Computed values

| Formula | Space group | Method | Spin magnetisation [T] | lab value |
|---|---|---|---|---|
| Na4LiVCl8 | Cmmm | r2SCAN+SOC | 0.07 | - |
| rhombohedral chromium(III) selenide (Cr₂Se₃) | #167 | r2SCAN+SOC | 0.70 | - |
| tetragonal GaIrMnV | #119 | r2SCAN+SOC | 0.39 | - |
| orthorhombic Pt₂Co | #63 | r2SCAN+SOC | 0.80 | - |
| hexagonal Ni₆FeSb | #187 | r2SCAN+SOC | 0.74 | - |
| perovskite copper selenite | - | r2SCAN+SOC | 0.20 | saturation moment per atom = 0.16 μB (powder, SQUID magnetometry in 1 T) |
| cubic AlV₆Ge | #200 | r2SCAN+SOC | 0.26 | - |
| trigonal CsFe₃Se₂O₆F₆ | #164 | r2SCAN+SOC | 0.21 | - |
| orthorhombic PtMn₂Zr₆ | #71 | r2SCAN+SOC | 0.15 | - |
| cubic V₄InSe₈ | #216 | r2SCAN+SOC | 0.28 | - |
| TiFe4Au | F-43m | r2SCAN+SOC | 1.30 | - |
| Ni12Pt3Cu | P4/mmm | r2SCAN+SOC | 0.64 | - |
| hexagonal Co₈YLaB₂ | #191 | r2SCAN+SOC | 0.67 | - |
| monoclinic Rh₂Ni₆Fe | #12 | r2SCAN+SOC | 1.06 | - |
| monoclinic FeCrGe₂ | #4 | r2SCAN+SOC | 0.87 | - |
| Ni13Ir3 | Amm2 | r2SCAN+SOC | 0.77 | - |